DFT results

1. SrVSeO6 [P-31c, no. 163]: r2SCAN Pugh's ductility index (B/G) 2.23, P-wave velocity VP 6.32 km/s, S-wave velocity VS 3.34 km/s, Debye-averaged speed of sound 3.74 km/s, Debye characteristic temperature 476 K, minimum lattice thermal conductivity κ_min 1.3 W/(m·K)
2. Sr3Cr2O8 [C2]: r2SCAN net magnetization 0.15 Bohr magnetons per atom; vs measured: Sr3Cr2O8 (monoclinic, orbitally ordered, C2/c): saturation moment per atom = 0.1515 μB (single crystal, in a saturating field, 1.5 K, pulsed high-field magnetisation)